Simulation summary

compound, symmetry, case, functional, result, lab value
NiRh2Al3, P-3m1, -, PET-OMat-S (machine-learned potential), atomic volume 13 Å³ per atom, -
orthorhombic BaSi2(100) surface, "Pnma, #62", "outermost layer Ba, subsurface Si, from the bulk band edges", r2SCAN meta-GGA, surface EA 1.9 eV, BaSi2 (Pnma): surface electron affinity 3.2 eV (film)
Rb3Cs2AtO6, "C2/m, #12", -, r2SCAN shifted to the HSE06 gap, calculated E_onset − E_g 0.42 eV; photon energy at which the direct absorption coefficient reaches 10 μm⁻¹ 3.57 eV; optical absorption coefficient for vertical transitions at a wavelength of 589 nm 0.00 per μm; η_max of an ideal 0.5 μm thick solar cell (direct transitions only) 4.3 %, -
GaSe2, "P-1, #2", -, r2SCAN+rVV10, average electron effective mass 0.53 m_0, -